{"formula": "monoclinic BaSi2O5", "xc": "r2SCAN meta-GGA", "average QTAIM charge of Ba [e]": 1.69, "average QTAIM charge of Si [e]": 3.33, "average QTAIM charge of O [e]": -1.67}
{"formula": "shandite-type Rh3Tl2S2", "xc": "r2SCAN meta-GGA", "ratio of absorption cross-section to particle volume for a small sphere suspended in water at wavelengths of 400 to 700 nm [μm²/μm³]": 17, "ratio of absorption cross-section to particle volume for a small sphere suspended in water at wavelengths of 700 to 1350 nm [μm²/μm³]": 4.1}
{"formula": "Rb2Bi2S3F2", "sg": "C2/m", "xc": "r2SCAN+rVV10", "VB1–VB2 splitting [eV]": 0.46}
{"formula": "Pd4AuAs", "sg": "C2/m", "xc": "r2SCAN meta-GGA", "Pd 4d electron count per atom (filled states)": 9.3, "centroid of the occupied Pd 4d PDOS (E_F = 0) [eV]": -2.76, "Au 5d electron count per atom (filled states)": 9.7, "centroid of the occupied Au 5d PDOS (E_F = 0) [eV]": -4.25, "As 4s electron count per atom (filled states)": 1.6, "centroid of the occupied As 4s PDOS (E_F = 0) [eV]": -12.01}
{"formula": "ordered W0.5Mo0.5", "sg": "Imma", "xc": "r2SCAN meta-GGA", "Re ε_r at 633 nm wavelength": 5.7, "dielectric loss factor ε″ at 633 nm wavelength": 29}
{"formula": "Ni4Nb2O9", "sg": "Pbcn", "xc": "r2SCAN+U", "electron density-of-states effective mass [m0]": 4.5, "electron effective density of states (Nc) at 300 K [cm⁻³]": 2.4e+20, "energy offset of the next same-spin conduction band [eV]": 0.00, "energy of the opposite-spin conduction band minimum above the CBM [eV]": 0.26, "valence-band hole effective mass [m0]": 5.4, "hole density-of-states effective mass [m0]": 5.5}
{"formula": "Cu2InGaTe4", "sg": "I-42m", "observed": "Cu2InGaTe4 (alloy, I-42d): band gap 1.27 eV (film, optical absorption)", "xc": "r2SCAN meta-GGA", "calculated band gap E_g [eV]": 0.28}
{"formula": "bilayer with Sb2Te2Se on top of SnSe2", "xc": "r2SCAN+rVV10 with HSE06 band edges", "remark": "unreliable, as it has next to no gap", "conduction-band edge of Sb2Te2Se above that of SnSe2 [eV]": 0.465}
{"formula": "Cu2ZnSnS2Se2", "sg": "P1", "case": "P1 order with 50% unlike pairs", "xc": "r2SCAN0", "calculated band gap E_g [eV]": 1.65}
{"formula": "ScPd14Te", "sg": "P4/mmm", "xc": "r2SCAN meta-GGA", "ratio of absorption cross-section to particle volume for a small sphere suspended in water at wavelengths of 400 to 700 nm [μm²/μm³]": 16, "ratio of absorption cross-section to particle volume for a small sphere suspended in water at wavelengths of 700 to 1350 nm [μm²/μm³]": 4.2}
{"formula": "SrCaMgPAs", "sg": "Cmc2_1", "case": "+1.2% biaxial strain in the (100) plane", "xc": "mBEEF", "hole effective mass (harmonic mean over directions) [m0]": 0.630, "avg. in-plane stress (+ = tension) [GPa]": 0.930}
{"formula": "CuSc5Te8", "sg": "F-43m", "xc": "r2SCAN and r2SCAN+rVV10", "total (electronic + ionic) dielectric constant": 16.0}
{"formula": "Bi2Te3-type In2Te3", "case": "negative charge carriers (e⁻)", "xc": "r2SCAN + SOC", "remark": "The undoped crystal's own electrons and holes change the coefficient by 10 μV/K or more up to 10²¹ per cm³ at 300 K, up to 10²¹ at 600 K and up to 10²¹ at 900 K, and the second set's often at heavier doping and lower temperature too. Those values, of which some even have their sign reversed, hang on the overlap, and on giving electrons and holes the same relaxation time. r2SCAN can close a real gap. HSE06 gives these bands no gap", "Seebeck coefficient (1e+18 cm⁻³ doping, 600 K) [μV K⁻¹]": 5, "Seebeck coefficient (1e+19 cm⁻³ doping, 600 K) [μV K⁻¹]": 5, "Seebeck coefficient (1e+20 cm⁻³ doping, 600 K) [μV K⁻¹]": 4, "Seebeck coefficient (1e+21 cm⁻³ doping, 600 K) [μV K⁻¹]": -7}
{"formula": "melt-quenched amorphous 32.9La2O3-57.1HfO2-10Sc2O3 (mol%)", "xc": "r2SCAN+rVV10", "remark": "a learned potential made the glass; this method failed its lab check; its conductivities tend to be low", "Allen–Feldman thermal conductivity κ_AF at T = 100 K [W m-1 K-1]": 0.410, "Allen–Feldman thermal conductivity κ_AF at T = 150 K [W m-1 K-1]": 0.554, "Allen–Feldman thermal conductivity κ_AF at T = 200 K [W m-1 K-1]": 0.655, "Allen–Feldman thermal conductivity κ_AF at T = 250 K [W m-1 K-1]": 0.725, "Allen–Feldman thermal conductivity κ_AF at T = 400 K [W m-1 K-1]": 0.829, "Allen–Feldman thermal conductivity κ_AF at T = 500 K [W m-1 K-1]": 0.859}
{"formula": "Nb8V3N12", "sg": "P-31m", "xc": "r2SCAN meta-GGA", "total magnetic moment per atom [μ_B/atom]": 0.00}
{"formula": "BaNiF4", "sg": "Cmc2_1", "case": "neutral Va_{Ba} center, Ba-rich", "xc": "r2SCAN+U", "change in total magnetic moment [Bohr magnetons]": 0.0}
{"formula": "Ag3VSe4", "sg": "P-43m", "xc": "r2SCAN+rVV10", "spontaneous polarization [μC/cm2]": 0.0}
{"formula": "Ti4CoPt", "sg": "P4/mmm", "xc": "MACE-MPA-0 (machine-learned potential)", "E_f [eV atom⁻¹]": -0.49}
{"formula": "Sc3VO4Br4", "sg": "Fmm2", "case": "at 6 GPa", "xc": "r2SCAN+D3(BJ)", "average volume per atom [Å^3/atom]": 17.6}
{"formula": "Cu3As5TeO18", "sg": "P321", "xc": "r2SCAN meta-GGA", "highest magnetic moment on any atom [Bohr magnetons]": 0.54, "magnetic polarization J [T]": 0.08, "Fermi-level spin polarization magnitude [%]": 100, "energy advantage of parallel spin alignment over the best alternative arrangement [meV per magnetic atom]": 7}
{"formula": "Hf3V2CN4", "sg": "P3m1", "case": "on the lattice of Nb3V2CN4", "xc": "HSE06 hybrid DFT", "remark": "doubtful", "total magnetic moment per atom [μ_B/atom]": 0.27}
{"formula": "Ba2Ru7O18", "sg": "P-1", "case": "Sn substituting for Ru (site 4 of 4), 1 in 7", "xc": "r2SCAN meta-GGA", "remark": "doubtful", "cell parameter a [Å]": 6.851, "b [Å]": 7.189, "lattice constant c [Å]": 7.571, "⟨d⟩ from the doped site to its 6 NNs [Å]": 2.064, "ΔV_atom/V_atom [%]": 2.304}
{"formula": "BiSiF7", "sg": "P2_1", "xc": "r2SCAN meta-GGA", "frequency of the strongest IR mode [cm-1]": 695, "I_IR of the strongest band [km/mol]": 885, "sum of IR intensities [km/mol]": 4416, "highest polar longitudinal optical phonon frequency [cm-1]": 834}
{"formula": "Rb3Ce2ScS6", "sg": "C2/m", "xc": "r2SCAN+rVV10", "Rb 4p electron count per atom (filled states)": 6.0, "band center ε_4p − E_VBM of occupied Rb states [eV]": -12.05, "Ce 5d electron count per atom (filled states)": 1.7, "Ce 4f electron count per atom (filled states)": 1.2, "band center ε_4f − E_VBM of occupied Ce states [eV]": -0.35, "Sc 3d electron count per atom (filled states)": 1.5}
{"formula": "LaFeZn11", "sg": "C2/m", "xc": "r2SCAN meta-GGA", "total magnetic moment per atom [μ_B/atom]": 0.00}
{"formula": "Ti2SnP", "sg": "P6_3/mmc", "xc": "r2SCAN-L", "E_f [eV atom⁻¹]": -0.79}
{"formula": "X2-Er2SiO5", "sg": "C2/c", "case": "(10-1) surface, ending in O over O and Er, from the bulk band edges", "xc": "r2SCAN meta-GGA", "remark": "4f levels left out", "surface ionization energy [eV]": 7.52}
{"formula": "AsI3", "sg": "R-3", "xc": "r2SCAN+rVV10", "electron mass m* in the basal (ab) plane [m0]": 1.1, "m_e*[001] [m0]": 1.3}
{"formula": "Li3Sr2TaN4", "sg": "Pnnm", "xc": "r2SCAN shifted to the HSE06 gap", "index of refraction for a-polarized light (589 nm)": 2.35, "index of refraction for b-polarized light (589 nm)": 2.30, "index of refraction for c-polarized light (589 nm)": 2.39}
{"formula": "Zr2ZnC", "sg": "Cmcm", "xc": "r2SCAN meta-GGA", "stiffness coefficient c44 [GPa]": 73.8, "stiffness coefficient c55 [GPa]": 99.6, "stiffness coefficient c66 [GPa]": 16.7}
{"formula": "Y2CrNiSi4(112) slab", "sg": "Pmmn", "xc": "r2SCAN meta-GGA", "work function Φ [eV]": 3.86}
{"formula": "Ca4(CN2)N2", "sg": "Pnma", "case": "Li_{Ca} center, site 4c at 0.11 0.25 0.17", "xc": "r2SCAN with HSE06 band edges", "zero-phonon line (ZPL) for electron capture at q = 0 [eV]": 1.97, "relaxation energy for electron capture in charge state 0 [eV]": 0.58, "⟨ħω⟩ (e⁻ capture, initial q = 0) [meV]": 52, "Huang–Rhys factor (lower bound) for electron capture in the 0 charge state": 11.1, "classical NMP barrier (e⁻ capture, initial charge state 0) [eV]": 0.83, "PL peak position for radiative electron capture by the 0 charge state [eV]": 1.39}